Calculated properties

Compound	Space group	Method	Remark	Result	experiment
zircon-type LuVO4	-	DFT-r2SCAN	-	gap slope with pressure 7.1 meV/GPa; theoretical gap slope with log volume -1.06 eV; theoretical least direct gap slope with log volume -1.06 eV; hydrostatic bulk modulus 149 GPa	pressure slope of the gap = 18.9 meV/GPa (by optical absorption, on a single crystal), bulk modulus = 147 GPa (powder, high-pressure X-ray diffraction in methanol-ethanol)
ZnCrF6	R-3	r2SCAN+U	-	gap slope with pressure -23.3 meV/GPa; theoretical gap slope with log volume 0.67 eV; theoretical least direct gap slope with log volume 1.17 eV; log moment slope with log volume 0.01; hydrostatic bulk modulus 28.6 GPa	-
monoclinic GaAlO3	C2/m	DFT-r2SCAN	-	gap slope with pressure 40.5 meV/GPa; theoretical gap slope with log volume -7.80 eV; theoretical least direct gap slope with log volume -7.54 eV; hydrostatic bulk modulus 192 GPa	-
strontiohurlbutite (SrBe2(PO4)2)	-	DFT-r2SCAN	-	gap slope with pressure 71.7 meV/GPa; theoretical gap slope with log volume -5.79 eV; theoretical least direct gap slope with log volume -5.51 eV; hydrostatic bulk modulus 80.7 GPa	-
Ba2CaZn3F12	R-3m	DFT-r2SCAN	-	gap slope with pressure 56.1 meV/GPa; theoretical gap slope with log volume -4.02 eV; theoretical least direct gap slope with log volume -4.02 eV; hydrostatic bulk modulus 71.7 GPa	-
Sr2PtO4	I4_1/acd	DFT-r2SCAN	-	gap slope with pressure 22.8 meV/GPa; theoretical gap slope with log volume -3.10 eV; theoretical least direct gap slope with log volume -3.11 eV; hydrostatic bulk modulus 136 GPa	-
CaSn2S3	I4/mmm	DFT-r2SCAN	-	gap slope with pressure -61.2 meV/GPa; theoretical gap slope with log volume 3.55 eV; theoretical least direct gap slope with log volume 4.07 eV; hydrostatic bulk modulus 58.0 GPa	-
C8H10BrN3O2	Cc	r2SCAN+rVV10	-	gap slope with pressure -28.0 meV/GPa; theoretical gap slope with log volume 0.48 eV; theoretical least direct gap slope with log volume 0.19 eV; hydrostatic bulk modulus 17.1 GPa	-
C8H10O5	P2_1	r2SCAN+rVV10	-	gap slope with pressure -97.2 meV/GPa; theoretical gap slope with log volume 1.59 eV; theoretical least direct gap slope with log volume 1.07 eV; hydrostatic bulk modulus 16.3 GPa	-
Nd2W2O7(TeO3)2	P-1	DFT-r2SCAN	4f levels left out	gap slope with pressure -15.7 meV/GPa; theoretical gap slope with log volume 1.09 eV; theoretical least direct gap slope with log volume 2.12 eV; hydrostatic bulk modulus 69.3 GPa	-
La2ZnMnO6	C2/m	r2SCAN+U	-	gap slope with pressure 19.8 meV/GPa; theoretical gap slope with log volume -3.39 eV; theoretical least direct gap slope with log volume -2.96 eV; log moment slope with log volume 0.40; hydrostatic bulk modulus 171 GPa	-
Rb3AsO4	Pnma	DFT-r2SCAN	-	gap slope with pressure 116 meV/GPa; theoretical gap slope with log volume -4.09 eV; theoretical least direct gap slope with log volume -3.92 eV; hydrostatic bulk modulus 35.1 GPa	-
GaNb4Te8	R3m	r2SCAN+rVV10	-	gap slope with pressure -33.7 meV/GPa; theoretical gap slope with log volume 2.08 eV; theoretical least direct gap slope with log volume 2.06 eV; log moment slope with log volume 4.28; hydrostatic bulk modulus 61.8 GPa	-
C14H8AuFeN7	C2/m	r2SCAN+rVV10	-	gap slope with pressure -27.9 meV/GPa; theoretical gap slope with log volume 0.50 eV; theoretical least direct gap slope with log volume 0.70 eV; hydrostatic bulk modulus 18.0 GPa	-
RbBaMnO4	Pnma	r2SCAN+U	-	gap slope with pressure 10.1 meV/GPa; theoretical gap slope with log volume -0.55 eV; theoretical least direct gap slope with log volume -0.61 eV; log moment slope with log volume 0.10; hydrostatic bulk modulus 54.1 GPa	-
Li5TaO5	C2/c	DFT-r2SCAN	-	gap slope with pressure 17.6 meV/GPa; theoretical gap slope with log volume -1.44 eV; theoretical least direct gap slope with log volume -1.38 eV; hydrostatic bulk modulus 81.8 GPa	-
Pd2In2O7	Fd-3m	DFT-r2SCAN	-	gap slope with pressure 17.9 meV/GPa; theoretical gap slope with log volume -3.81 eV; theoretical least direct gap slope with log volume -3.81 eV; hydrostatic bulk modulus 213 GPa	-
rhombohedral Sb2Se3	-	r2SCAN+rVV10	-	gap slope with pressure -156 meV/GPa; theoretical gap slope with log volume 4.92 eV; theoretical least direct gap slope with log volume 4.92 eV; hydrostatic bulk modulus 31.6 GPa	Sb2Se3 (Pnma): pressure slope of the gap = -140 meV/GPa, bulk modulus = 30 GPa (powder, pressure-volume equation of state)
Ag5MgSbO6	P-31c	DFT-r2SCAN	-	gap slope with pressure 13.3 meV/GPa; theoretical gap slope with log volume -1.64 eV; theoretical least direct gap slope with log volume -1.64 eV; hydrostatic bulk modulus 124 GPa	-
Y2MgHfO6	P2_1/c	DFT-r2SCAN	-	gap slope with pressure -10.2 meV/GPa; theoretical gap slope with log volume 1.60 eV; theoretical least direct gap slope with log volume 0.69 eV; hydrostatic bulk modulus 157 GPa	-
RbBaAsS4	P2_1/m	r2SCAN+rVV10	-	gap slope with pressure -129 meV/GPa; theoretical gap slope with log volume 2.16 eV; theoretical least direct gap slope with log volume 2.16 eV; hydrostatic bulk modulus 16.7 GPa	-
FeP5O15	P2_1/m	r2SCAN+U+rVV10	-	gap slope with pressure -105 meV/GPa; theoretical gap slope with log volume 3.02 eV; theoretical least direct gap slope with log volume -0.11 eV; log moment slope with log volume 0.00; hydrostatic bulk modulus 28.8 GPa	-
BaGeTeO6	P-31c	DFT-r2SCAN	-	gap slope with pressure 53.2 meV/GPa; theoretical gap slope with log volume -5.32 eV; theoretical least direct gap slope with log volume -5.64 eV; hydrostatic bulk modulus 100 GPa	-
KPrTe4	P4/nbm	r2SCAN+rVV10	4f levels left out	gap slope with pressure -20.4 meV/GPa; theoretical gap slope with log volume 0.55 eV; theoretical least direct gap slope with log volume 1.49 eV; hydrostatic bulk modulus 27.0 GPa	-